First-principles data

According to r2SCAN, tetragonal MoO3 (space group P4/nmm) (remark: has imaginary modes; without LO-TO splitting) has a highest zone-center phonon frequency of 1005 cm-1. Experimentally, MoO3 (orthorhombic alpha, Pnma) has a highest zone-centre phonon of 996 cm⁻¹ (300 K, micro-Raman).

At the r2SCAN level, Ba2Ir4Sn3Sb (space group P-4m2) shows an absorption of a small sphere in water (400 to 700 nm) of 23 μm²/μm³ and an absorption of a small sphere in water (700 to 1350 nm) of 5.5 μm²/μm³.

According to band alignment (HSE06, as a correction to r2SCAN+rVV10), the (1 0 1) facet of tetragonal GaAlTeO6 (space group P42nm) (against: GaAs) (remark: about 0.9 eV less on a face of like energy) has a barrier for electrons from GaAs by HSE06 at the most stable face of -0.65 eV and a limiting barrier from GaAs by HSE06 of -0.65 eV.

According to r2SCAN, orthorhombic ZrTiO4 (space group P21212) (remark: signs depend on the cell's orientation) has an electrons' part of the Pockels coefficient (r52) of -0.32 pm/V, an electrons' part of the Pockels coefficient (r41) of -0.32 pm/V and an electrons' part of the Pockels coefficient (r63) of -0.29 pm/V.

At the r2SCAN level, tetragonal Ca2Au3Ga4Bi (space group P-4m2) shows an electrons per atom (filled shells, Bi 6s) of 1.7, a band centre from the Fermi level (filled shells, Bi 6s) of -11.21 eV, an electrons per atom (filled shells, Bi 6p) of 3.3 and a band centre from the Fermi level (filled shells, Bi 6p) of -4.07 eV.

According to r2SCAN+U, monoclinic CaMo3O(PO4)3 (space group P21/m) has an effective density of valence states at 300 K of 3e+20 per cm³, a distance to the next valence band of its spin of 0.88 eV and a distance to the valence top of the other spin of 0.37 eV.

At the r2SCAN, of the electrons alone, at long wavelengths level, Bi2CdTe4 (space group R-3m) shows a birefringence of 0.531 and a refractive index of 4.485.

At the vdW-DF3-opt2 level, BeAu2GeO4 (space group I-4) shows a density of states within about 0.4 eV of the Fermi level of 0.504 states/eV per atom.

According to r2SCAN+rVV10 with HSE06 band edges, Cmcm CaAg(111) on Fm-3m CaO(100) (remark: this method failed a lab check: a barrier's change between two metals on one substrate) has an electron barrier of 1.51 eV and a hole barrier of 3.80 eV.

According to r2SCAN+rVV10, monoclinic IrSeI (space group C2/m) has an electron mass within layers of 0.37 m_e, an electron density of states mass of 0.97 m_e, an effective density of conduction states at 300 K of 2.4e+19 per cm³, a distance to the next conduction band of 0.23 eV, a hole mass of 0.90 m_e and a hole mass within layers of 0.78 m_e.

At the r2SCAN level, monoclinic ScNiGa (space group C2/m) shows a shear modulus of 40 GPa and a Young's modulus of 108 GPa.

According to r2SCAN, tetragonal MgLuNO (space group P4/mmm) has a mean electron effective mass of 0.24 m_e.

According to r2SCAN+rVV10, TlBaSBr (space group R3m) has a volume of 35.0 Å³/atom.

According to r2SCAN, hexagonal YScAl (space group P-62m) has a width of hyperbolic range of 0.00 eV and a mean interband ε2 from 800 to 2500 nm of 25.

According to r2SCAN+rVV10, monoclinic CrAsSe4 (space group C2/m) (300 K) has a frequency below which heat is carried (50%) of 55 cm-1 and a frequency below which heat is carried (90%) of 117 cm-1.

At the r2SCAN level, RhIn2Sn (space group Cmcm) shows a formation energy of -0.27 eV/atom.

According to r2SCAN+rVV10, amorphous Hf0.7Al0.3O1.08N0.51 (remark: a learned potential made the glass) has an electronic dielectric constant of 4.89 and a static dielectric constant of 18.9.

According to r2SCAN, BaGe(BO3)2 (space group R-3) has an electronic permittivity of 3.10, an ionic permittivity of 6.64, a refractive index of 1.76, a birefringence of 0.091, a reflectance below the gap of 0.076 and an electronic polarisability of 11.5 Å³ per formula unit.

According to r2SCAN+U, monoclinic NaUBr6 (space group C2) has a distance to the next valence band of its spin of 0.02 eV.

According to r2SCAN, the (3 0 1) facet of tetragonal MnPt8 (space group I4/mmm) has an adsorption energy of CO by r2SCAN of -1.864 eV.

At the HSE06 level, the H_i defect in amorphous Hf16.67O66.67Si16.67 (mean across sites) (remark: this method missed its lab check; a learned potential made the glass; only 5 of 12 sites gave a value) shows a vertical level above valence band (charge 0 to +1) of 3.13 eV and a vertical level below conduction band (charge 0 to +1) of 2.84 eV.

According to r2SCAN+rVV10, hexagonal CsMnBr3 (space group P63/mmc) has an elastic constant C33 of 46.6 GPa, an elastic constant C44 of 4.9 GPa and an elastic constant C66 of 11.6 GPa. Experimentally, it has a C33 of 39.3 GPa (single crystal, 298 K, ultrasonic phase comparison) and a C44 of 2.9 GPa (single crystal, 298 K, ultrasonic phase comparison).

According to r2SCAN, a randomly substituted solid solution of Fe0.75Mn0.25CoP (space group Pnma) has a mixing energy of 0.4 meV/atom, an interaction parameter of 0.007 eV per shared site, a net spin moment of 0.82 μB/atom, a density of 7.37 g/cm³ and a volume above Vegard's law of 0.3 %.

According to r2SCAN+U shifted to the HSE06 gap, monoclinic MgV2O2F6 (space group C2) has an onset of direct absorption at 1 per μm of 3.27 eV, a calculated onset above band gap of 0.02 eV, a direct absorption at 589 nm of 0.00 per μm and an efficiency of an ideal solar cell 0.5 μm thick by direct absorption of 2.4 %.